Calculated properties

Calculations on Ti2MoRu (P4/mmm, tetragonal) with r²SCAN yield an optical dielectric constant (real part, 633 nm) of 6.8 and an ε″(633 nm) of 29.
Calculations on free holes in Ti3TeO8 (P1, triclinic) with HSE06+SOC (remark: The holes are so heavy that they may hop rather than move in bands, which the calculation assumes) yield a Seebeck coefficient at 300 K and a carrier concentration of 1e+18 cm⁻³ of 742 μV K⁻¹, a Seebeck coefficient at 300 K and a carrier concentration of 1e+19 cm⁻³ of 544 μV K⁻¹, a Seebeck coefficient at 300 K and a carrier concentration of 1e+20 cm⁻³ of 345 μV K⁻¹ and a Seebeck coefficient at 300 K and a carrier concentration of 1e+21 cm⁻³ of 146 μV K⁻¹.
Calculations on C6H16F6N2OTi (P-1, triclinic) with r²SCAN+SOC yield a magnitude of the valence-band spin splitting of 0.00 meV, a VB spin-splitting coefficient α of 0.00 eV Å, a spin-splitting energy ΔE (CB) of 0.00 meV and a k-linear conduction-band spin-splitting coefficient of 0.00 eV Å.
With r²SCAN, we obtain for carbon diffusing interstitially in Y2O3 (Ia-3, cubic) (bixbyite, q=-2) an E_mig along [0 1 0] of 1.64 eV and a 3D migration energy E_m (upper bound) of 1.86 eV.
With vdW-DF-cx, we obtain for Pt3Te5Se (R3, rhombohedral) an atomic volume of 23.7 Å3/atom.
Calculations on C11H16Cl2N2OPd (C2, monoclinic) with r²SCAN+rVV10 yield a splitting of the top two valence bands of 0.24 eV.
With r²SCAN+rVV10, we obtain for BaLa5Bi6 (C2/m, monoclinic) an elastic modulus c44 of 36.5 GPa, an elastic modulus c55 of 36.1 GPa, an elastic modulus c66 of 24.3 GPa, an elastic modulus c15 of -17.1 GPa, an elastic modulus c25 of 17.6 GPa and an elastic modulus c35 of 0.0 GPa.
Calculations on MnCr2GeS6 (R3, rhombohedral) (R3 ordering, 38% unlike pairs) with r²SCAN yield a crystal density of 3.931 g/cm^3, a ⟨d_NN⟩ of 2.396 Å, a lattice parameter along the a axis of 6.132 Å and a c lattice constant of 33.00 Å.
Calculations on Ba8HfTi7O24 (I4mm, tetragonal) with r²SCAN yield an incompressibility of 124 GPa.
With r²SCAN+rVV10 with HSE06 band edges, we obtain for CdSe (11-20) [P63mc]/ZrO2 (001) [P42/nmc] a valence-band offset (film minus the substrate) of 2.39 eV and a conduction-band offset (film minus the substrate) of -1.84 eV.
Calculations on the (11-20) surface of Y4PdCu2Zn (R-3m) (4.9 Å film) with HSE yield an electron work function of 3.16 eV.
With r²SCAN, we obtain for CuP3O9 (Cc, monoclinic) a net magnetization of 0.15 T.
With r²SCAN, we obtain for Pt7Ag6 (R-3m, rhombohedral) an atomic volume of 17.1 Å3/atom.
With r²SCAN+rVV10, we obtain for C16H13NO7Zn (P-1) a splitting of the top two valence bands of 0.28 eV.
Calculations on Sc2Pd4GaSi (Amm2, orthorhombic) with r²SCAN yield an optical dielectric constant (real part, 633 nm) of -0.30 and an ε″(633 nm) of 17.
With HSE, we obtain for Ba3Sr2Al5Sn (P-6m2, hexagonal) an electronic density of states near the Fermi level (within about 0.4 eV) of 0.332 states/eV per atom.
Calculations on CaPdZn2Ge (Imm2) with r²SCAN yield a R at λ = 450 nm of 50 %, a R at λ = 550 nm of 56 %, a R at λ = 633 nm of 62 % and a R at λ = 650 nm of 63 %.
With HSE, we obtain for Ag2Cu3O6 (P-1, triclinic) a magnetic moment of 0.09 μB per atom.
With r²SCAN+U, we obtain for Li2MnV(P2O7)2 (P1, triclinic) an E_f of -2.52 eV/atom.
Calculations on Sc3Mg2Al (P-3m1, trigonal) with r²SCAN yield an unscreened free-electron (Drude) plasma energy of 3.73 eV, a lowest plasmon energy of 12.80 eV, a plasmonic figure of merit −ε′/ε″ at 633 nm of 0.19, a fraction of incident sunlight absorbed by an opaque specimen of 44 %, a visible transmittance T_vis at a film thickness of 10 nm of 26 % and a spectral width of the hyperbolic regime of 0.00 eV.
With HSE, we obtain for CsICl2 (R-3m) a calculated E_g of 3.60 eV.
Calculations on ZrIrPtIn (I-4m2) with r²SCAN yield a number of electrons in occupied 4d states per Zr atom of 3.0, an E_F-referenced center of mass of the occupied Zr 4d partial DOS of -3.45 eV, a number of electrons in occupied 5d states per Ir atom of 8.0, an E_F-referenced center of mass of the occupied Ir 5d partial DOS of -3.13 eV, a number of electrons in occupied 5d states per Pt atom of 8.9 and an E_F-referenced center of mass of the occupied Pt 5d partial DOS of -4.22 eV.
With r²SCAN, we obtain for Zr8NS2 (C2/m, monoclinic) a density of states at the Fermi level of 0.87 per eV per atom.
With r²SCAN, we obtain for the (21-30) β-USi2 surface (P6/mmm, hexagonal) an electron work function of 4.05 eV. Measurements on USi2 (phase not stated) find a work function of 3 eV (thermionic emission).
With r²SCAN, we obtain for CaSnO3 (Imma, orthorhombic) a pressure coefficient of the band gap dE_g/dP of 65.4 meV/GPa, a calculated volume deformation potential of the band gap a_V of -10.9 eV, a calculated change in the smallest direct energy gap per unit volumetric strain of -9.66 eV and a bulk modulus −V(∂P/∂V) of 168 GPa. In the lab, CaSnO3 (Pnma) shows a bulk modulus of 166 GPa (powder, ultrasonic interferometry).
With r²SCAN+rVV10, we obtain for Cs2NbBr4F2 (C2/m, monoclinic) a m*_DOS (electrons) of 12 m₀, an effective density of states in the conduction band at 300 K of 1e+21 cm^-3, an energy offset of the next same-spin conduction band of 0.00 eV, a m_h* of 35 m₀, a density-of-states mass m_d* for holes of 12 m₀ and an effective density of states for holes at T = 300 K of 9.8e+20 cm^-3.
Calculations on Fe2MnNi (Fm-3m, cubic) with HSE (remark: without LO-TO splitting) yield a maximum zone-center phonon frequency (no LO-TO splitting) of 218 cm^-1.
With r²SCAN, we obtain for CsSbO(OH)4 (P-1, triclinic) an O rms displacement from equilibrium along a, ⟨u_a²⟩^(1/2), at 298 K of 0.159 Å, a root-mean-square displacement of oxygen atoms along b at 298 K of 0.156 Å, a u_rms,∥c(O, 298 K) of 0.135 Å, a H rms displacement from equilibrium along a, ⟨u_a²⟩^(1/2), at 298 K of 0.185 Å, a root-mean-square displacement of hydrogen atoms along b at 298 K of 0.185 Å and a u_rms,∥c(H, 298 K) of 0.170 Å.
With r²SCAN, we obtain for KPtPaS3 (Cmcm, orthorhombic) an E_hull of 23 meV/atom, a cohesive energy of 5.14 eV/atom, a crystal density of 6.58 g/cm^3 and a heat of formation with spin-orbit effects included of -1.507 eV/atom.
With r²SCAN-L, we obtain for the Va(Sb) (q = 0) defect (4-fold site) in Sr2Ni4SnSb3 (P-4m2, tetragonal) (30-atom simulation cell) an electronic density of states near the Fermi level (within about 0.4 eV) of 0.667 states/eV per atom.
With r²SCAN, we obtain for Zn2Ga5Al2 (Ima2, orthorhombic) a density of states at the Fermi level of 0.32 per eV per atom.
Calculations on the (010) In7Cr9S24 surface (Cm, monoclinic) (terminated by In over 2 S, InCr2S4, 2 S, Cr and CrS, from the bulk band edges) with HSE yield a valence band maximum below the vacuum level of 6.12 eV.